- Ca5Sn2As6 (Pbam), H_i, growth conditions giving the lowest defect formation energy: r²SCAN+rVV10 with HSE06 band edges formation energy with Fermi level at valence band top (charge +1) 0.75 eV, formation energy with Fermi level at valence band top (charge -1) 2.13 eV
- HfMn2Ge2 (I4/mmm): r²SCAN log moment slope with log volume 1.71, hydrostatic bulk modulus 125 GPa
- SnSbTe2 (P4/mmm): r²SCAN+rVV10 unscreened plasma energy of free electrons 6.68 eV, least unscreened plasma energy over polarisations 6.63 eV, lowest plasmon 5.53 eV, plasmonic quality −ε1/ε2 at 633 nm 1.1, sunlight absorbed by an opaque piece 21 %, daylight through a 10 nm film 18 %
- largely disordered LuNb in contact with amorphous HfO2, with 2 O/nm² at the interface: r²SCAN with HSE06 band edges (remark: a learned potential made the glass; doubtful) hole barrier 4.504 eV
- BaNi3(P2O7)2 (P21/c): r²SCAN+U shear modulus 54.8 GPa, Young's modulus 139 GPa, Poisson ratio 0.26, density 4.24 g/cm³, hydrostatic bulk modulus 96.2 GPa, universal anisotropy index 0.17
- perovskite KZnF3 (Pm-3m), element: F: PBEsol, harmonic lowest optical phonon at Γ (negative if imaginary) by PBEsol 119 cm⁻¹, highest phonon at Γ without the LO shift by PBEsol 413 cm⁻¹, lowest phonon among the waves that double the cell (negative if imaginary) by PBEsol 41 cm⁻¹, most imaginary phonon (negative, or 0 if there is none) by PBEsol 0 cm⁻¹, top of the phonon spectrum by PBEsol 519 cm⁻¹, mean phonon frequency by PBEsol 204 cm⁻¹; vs observed: highest zone-centre phonon = 440 cm⁻¹ (cubic perovskite, highest of three infrared-active f1u modes, infrared absorption)
- Bi2Hg3S2Cl8 (C2/m): r²SCAN+rVV10 hydrostatic bulk modulus 32.4 GPa
- Fr3NdSb2O6 (P-3m1): HSE (remark: 4f levels left out) theoretical least direct gap 3.95 eV, theoretical band gap with spin-orbit coupling 3.85 eV, theoretical least direct gap with spin-orbit coupling 3.88 eV
- CsZnBP2O8 (P-1), T = 300 K: r²SCAN lattice thermal conductivity within one 100 nm grain (b) 0.82 W/(m K)
- Sc2Ge (I4/mmm): r²SCAN energy of formation -0.6 eV/atom
- Fe(NH3)2C2O4 (C2/c): r²SCAN+U+rVV10 and HSE06 static permittivity 4
- BaYSe2F (P4/mmm), -3% isotropic strain within the (001) plane: GGA-PBEsol lowest optical phonon at the zone centre (negative if imaginary) 33.24 cm⁻¹, mean electronic relative permittivity 6.001, long-wavelength refractive index (mean over directions) 2.450, birefringence (extraordinary less ordinary index) -0.413
- Zr4Ta4Si3Ge (Amm2): DFT-LDA (remark: doubtful: it includes the strain energy of another functional's geometry) energy of formation -0.7 eV/atom
- Ag2Al2Se2TeS (P1), P = 2 GPa: GGA-PBEsol lowest optical phonon at the zone centre (negative if imaginary) 32.14 cm⁻¹, mean electronic relative permittivity 7.776, long-wavelength refractive index (mean over directions) 2.789
- Sn2Sb2Te4S (P-3m1), electrons: r²SCAN with spin–orbit coupling (remark: The undoped crystal's own electrons and holes change the coefficient by 10 μV/K or more up to 10¹⁸ per cm³ at 300 K, up to 10¹⁹ at 600 K and up to 10²⁰ at 900 K, and the second set's often at heavier doping and lower temperature too. Those values, of which some even have their sign reversed, hang on the gap, and on giving electrons and holes the same relaxation time. r2SCAN usually makes a gap too narrow. HSE06 gives these bands a gap of 0.11 eV) Seebeck coefficient at 600 K (doping 1e+18 per cm³) 15 μV/K, Seebeck coefficient at 600 K (doping 1e+19 per cm³) -179 μV/K, Seebeck coefficient at 600 K (doping 1e+20 per cm³) -168 μV/K
- La3AlO6 (Cmc21): r²SCAN+rVV10 shear modulus 50 GPa, Young's modulus 132 GPa
- KO(010)/NaBr(100) interface: r²SCAN+rVV10 work of separation 0.259 J/m², shortest distance across 2.25 Å, interface dipole -0.484 eV
- HoCu3Fe4O12 (Im-3): r²SCAN+U volume 10 Å³/atom; vs observed: volume = 9.78 Å³/atom (300 K, diffraction)
- BaTiF6(11-20) on top of RuAl2(111): r²SCAN+rVV10 with HSE06 band edges valence offset (film less substrate) -6.67 eV, conduction offset (film less substrate) -0.628 eV
- Pb2NbTaO6 (P4/mmm), P = 8 GPa: GGA-PBEsol volume 13 Å³/atom
- Cs2LiIr(CN)6 (Fm-3m): HSE theoretical least direct gap 7.11 eV, theoretical band gap with spin-orbit coupling 6.44 eV, theoretical least direct gap with spin-orbit coupling 6.81 eV
- V4S9Br4 (P4/nmm): r²SCAN+rVV10 distance to the next valence band of its spin 0.00 eV
- Mn2FeGa, (110) slab, t ≈ 8 Å, outermost Ga atoms replaced with Al: HSE theoretical band gap 0.0 eV
- Ni3SiP (Pmc21): r²SCAN energy of formation -0.4 eV/atom
- HfWO4 (Cmmm): r²SCAN+U shifted to the HSE06 gap refractive index at 589 nm (along a) 2.29, refractive index at 589 nm (along b) 2.25, refractive index at 589 nm (along c) 2.35
- Be12Fe (I4/mmm): r²SCAN lattice constant a 7.131 Å, lattice constant c 4.069 Å; vs observed: a = 7.25 Å (diffraction)
- Zr6C5 (C2/c): r²SCAN states at the Fermi level 0.26 per eV per atom
- ZrNi2 (Fd-3m): r²SCAN field gradient Vzz (Zr) 0.00 ×10²¹ V/m², field gradient Vzz (Ni) -2.06 ×10²¹ V/m², field gradient's asymmetry (Ni) 0.00, quadrupole coupling size (Ni) 8.07 MHz, highest NQR line (Ni) 4.03 MHz
- kotoite-type Cd3(BO3)2, free holes: HSE06 with spin–orbit coupling Seebeck coefficient at 900 K (doping 1e+18 per cm³) 730 μV/K, Seebeck coefficient at 900 K (doping 1e+19 per cm³) 532 μV/K, Seebeck coefficient at 900 K (doping 1e+20 per cm³) 337 μV/K, Seebeck coefficient at 900 K (doping 1e+21 per cm³) 162 μV/K
- V5CAs3 (P63/mcm): r²SCAN resistivity times mean free path along worst axis 28.6 ×10⁻¹⁶ Ω m²
- Sr3CaHf4O12 (Pm), v_Sr, 1b (0.5 0.5 0.44), allowed μi giving the lowest defect E_form: r²SCAN with HSE06 band edges formation energy with Fermi level at valence band top (charge +2) 3.24 eV, formation energy with Fermi level at valence band top (charge +1) 3.54 eV, formation energy with Fermi level at valence band top (charge -1) 4.89 eV, formation energy with Fermi level at valence band top (charge -2) 6.08 eV
- ordered Hg0.5Cd0.5Te (Cm): r²SCAN+rVV10 and r²SCAN (remark: signs depend on the cell's orientation) piezoelectric stress coefficient (e31) 0.07 C/m², piezoelectric stress coefficient (e32) -0.08 C/m², piezoelectric stress coefficient (e33) -0.08 C/m², piezoelectric stress coefficient (e35) 0.00 C/m²